Calculated properties

| Formula | Space group | System | Theory | Remark | Result | measured |
|---|---|---|---|---|---|---|
| byströmite (MgO6Sb2) | - | - | r²SCAN | - | electron density-of-states effective mass 0.31 m₀; minimum directional electron effective mass 0.29 m₀; heaviest principal electron mass 0.33 m₀; vertical energy gap from the conduction band edge to the next band up 2.17 eV; hole density-of-states effective mass 1.57 m₀; minimum eigenvalue of the hole effective-mass tensor 1.51 m₀ | - |
| half-Heusler LiNZn | - | - | HSE06 | - | calculated Eg^dir 1.81 eV | band gap 1.91 eV (at an unstated temperature) |
| O3SeSr4 | #221 | - | PBE | - | mh* (harmonic average over directions) 0.768 m₀; modulus of rigidity (Hill average) 42.55 GPa; E_VRH 103.9 GPa; highest Gamma-point phonon wavenumber of the calculated cell 275.4 1/cm; Poisson's ratio νH in the Hill approximation 0.221; isotropic aggregate VP 5.103 km s⁻¹ | - |
| GeCl2 | Pnma | - | DD-RSH-CAM with spin-orbit coupling | - | calculated DD-RSH-CAM minimum direct gap minus fundamental gap 0.07 eV | - |
| Na2Se2Zn | #72 | - | r2SCAN+rVV10 | - | calculated Eg^dir 2.54 eV | band gap 2.9 eV (powder, diffuse reflectance) |
| LaSb2Zn | #129 | - | r²SCAN | - | density 6.98 g/cm³; E_hull (compound itself excluded from the hull) 69 meV atom⁻¹; atomization energy per atom 3.38 eV per atom; Fermi-level density of states 0.37 per eV per atom | - |
| Li3As | P63/mmc | on the lattice of Li3P | PBE | - | average electron effective mass 0.27 m₀ | - |
| Cl2NbS2 | #12 | - | HSE06 | - | calculated Eg^dir 2.40 eV | - |
| AlB4Mg | #191 | - | r²SCAN | - | net magnetic moment μ 0.00 μ_B/atom | - |
| rocksalt LaP | #225 | uniaxially strained by +1.5% along [001] | PBE+D3 | - | calculated electronic band gap 0.00 eV | - |
| antifluorite Li2Se | #225 | at p = 4 GPa | WC | - | average electron effective mass 0.35 m₀ | - |
| rhombohedral BaO3Ti | - | - | r2SCAN+rVV10 with independent particles and HSE06's gap | - | electronic contribution to the relative permittivity at the independent-particle level 4.97; Abbe coefficient 22.0; spread of the absorption onset energy E_onset between polarisations 0.04 eV; photovoltaic efficiency limit for an absorber thickness of 500 nm 0.0 %; absorption coefficient at 589 nm 0.00 per μm | BaO3Ti (P4mm): electronic permittivity 5.8 (from n squared) |
| AgPSe3 | #12 | - | HSE06 | - | calculated electronic band gap 1.53 eV | - |
| antifluorite K2Se | - | - | PBE+D3(BJ) | - | average electron effective mass 0.32 m₀ | - |
| Si_(1−x)Ge_x (x = 10%) doped with 10^18.5 cm⁻³ B and grown at 900 °C | - | - | VASP (PBEsol with hybrid band edges) | - | log₁₀ of the hole density in cm⁻³ 18.50; acceptor binding energy 0.0254 eV; chemical potential excess over saturation -0.315 eV | - |
| AlEr2Si2 | #71 | - | PBEsol | - | PBEsol temperature derivative of pressure at constant volume and 300 K 3.00 MPa/K | - |
| Li2MgF4 | Fd-3m | - | r²SCAN | - | ΔEf -3.38 eV per atom | - |
| FeMnNi2 | #44 | - | PBEsol | - | volume per atom 10.6 Å³ per atom | - |
| As2Ta | #139 | - | r²SCAN | - | ΔEf -0.23 eV per atom | - |
| c-BN | - | under biaxial strain of +1% in the (111) plane | RPBE | - | calculated minimum vertical band gap 8.610 eV | BN (hexagonal (layered), P63/mmc): smallest direct gap 6.42 eV (film, 300 K, photocurrent excitation spectroscopy) |
| B2S9SiZn4 | #3 | - | the learned potential PET-MAD, at its own relaxed structure and not DFT's | - | volume after relaxation with a machine learning potential 20.91 Å³ per atom; formation energy ΔEf with structures relaxed and evaluated by a machine-learned interatomic potential -0.733 eV per atom; energy relative to competing phases from a machine-learning potential at its own optimized geometries 64 meV atom⁻¹ | - |
| SeTeV | - | nanosheet, parallel-stacked bilayer with Se in the hollow position | PBE+D3(BJ) | - | largest local magnetic moment (spin contribution) 0.913 Bohr magnetons; bilayer binding energy 0.572 J m-2 | - |
| NiScY | #189 | hydrogen in an interstitial position | BEEF-vdW | - | binding energy of an extra hydrogen atom to the host lattice 0.54 eV; effective volume of one added hydrogen atom 1.1 Å^3; change in total magnetic moment of the cell on adding one H atom 0.00 Bohr magnetons | - |
| B2 AlCo | #221 | +2.25% [110] uniaxial strain, lateral dimensions fixed | r²SCAN | doubtful | Fermi-surface average of vF 2.865 10⁵ m/s | - |
| CuO2Sn | #99 | nanosheet, 3 monolayers | PBE+D3(BJ) | doubtful | cleaving energy 0.44 J m-2 | - |
| CdTe | - | - | PBE | - | volume per atom 36.1 Å³ per atom | volume 34.01 Å³/atom (diffraction) |
| AcCs2I6Na | #14 | - | r2SCAN+rVV10 | - | density 4.47 g/cm³; E_hull (compound itself excluded from the hull) 39 meV atom⁻¹; atomization energy per atom 3.26 eV per atom | - |
| InTi2 | #139 | - | r²SCAN | - | max. atomic moment 0.76 Bohr magnetons; magnetization 0.00 T; magnitude of the spin polarisation P at the Fermi energy 0.0 %; FM stabilisation energy against the most favourable competing order -32 meV per magnetic atom | - |
| Ge | - | under biaxial strain of -0.75% in the (001) plane | GFN1-xTB (tight binding) | - | mean density of states in a window of roughly ±0.2 eV centred on EF 0.026 states/eV per atom; strain energy 0.955 meV atom⁻¹; average in-plane stress (tensile positive) -0.800 GPa | - |
| ClOSb | #12 | - | HSE06+D3 | - | calculated Eg^dir 3.50 eV; density 4.58 g/cm³; E_hull (compound itself excluded from the hull) 9 meV atom⁻¹ | ClOSb (P21/c): density 4.36 g/cm³ (single crystal, X-ray density from cell, X-ray diffraction) |
| ordered Sn0.25Si0.75 | #42 | under biaxial strain of -0.5% in the (001) plane | PBEsol | - | volume per atom 24.4 Å³ per atom | - |
| cubic Laves phase Rh2Sr | - | - | r²SCAN | - | max. atomic moment 0.29 Bohr magnetons; magnetization 0.11 T; magnitude of the spin polarisation P at the Fermi energy 35 %; FM stabilisation energy against the most favourable competing order 9 meV per magnetic atom | - |